- VCrPt4 [Pmmm]: DFT-PBEsol magnetic moment per atom 0.13 μB per atom
- 1T-vanadium ditelluride [P-3m1]: HSE12s magnetic moment per atom 0.55 μB per atom
- CuSbSe [Pmn21]: optB86b-vdW magnetic moment per atom 0.00 μB per atom
- Pd2SeS [P-4m2]: DFT-r2SCAN magnetic moment per atom 0.00 μB per atom
- Co2ZrP2 [I4/mmm]: BLYP magnetic moment per atom 0.23 μB per atom
- H4CuO2F2 [C2/m]: HSE12s magnetic moment per atom 0.11 μB per atom
- Mn2La2O5 [Pbam], applied [001]–[010] shear of +1.5%: DFT-r2SCAN magnetic moment per atom 0.89 μB per atom
- NpRhO4 [I41md]: r2SCAN+U magnetic moment per atom 0.33 μB per atom
- VSiO3 [C2/c]: r2SCAN+U magnetic moment per atom 0.00 μB per atom
- Ti4N5 [I4/m]: DFT-r2SCAN magnetic moment per atom 0.00 μB per atom
- V3PdAu2 [C2/m]: DFT-r2SCAN magnetic moment per atom 0.00 μB per atom
- Fe2Ba4S4I5 [I4/m]: r2SCAN+rVV10 magnetic moment per atom 0.00 μB per atom
- VLaKS4 [P-1]: r2SCAN+rVV10 magnetic moment per atom 0.14 μB per atom
- Hg3MnSe4 [P-43m], (111) plane strained biaxially by +1%: DFT-PBEsol magnetic moment per atom 0.62 μB per atom
- PdCoSr2O4 [I4/mmm]: DFT-HSE06 magnetic moment per atom 0.00 μB per atom
- Ti2Ge [Pnma]: DFT-r2SCAN magnetic moment per atom 0.00 μB per atom
- AlCo3Mn2 [P-3m1]: DFT-r2SCAN (remark: the magnetic order is undecided) magnetic moment per atom 1.34 μB per atom
- LaNiO3 [R-3c]: DFT-PBEsol (remark: the magnetic order is undecided) magnetic moment per atom 0.03 μB per atom
- GaPt6Fe [P4/mmm]: DFT-r2SCAN magnetic moment per atom 0.00 μB per atom
- MoNi [P4/mmm], on the lattice of MoIr: DFT-HSE06 (remark: doubtful) magnetic moment per atom 0.43 μB per atom
- CuAuMn [I4mm]: rSCAN magnetic moment per atom 1.34 μB per atom
- manganese disulfide [P-3m1], freestanding sheet, N = 3 layers: HSE03 magnetic moment per atom 1.00 μB per atom
- tusionite (MnSnB2O6): r2SCAN+U magnetic moment per atom 0.00 μB per atom [measured: saturation moment per atom 0.502 μB (powder, in a saturating field, 1.8 K, saturation magnetization in fields up to 14 T)]
- MoW7Se16 [P-6m2]: r2SCAN+D4 magnetic moment per atom 0.00 μB per atom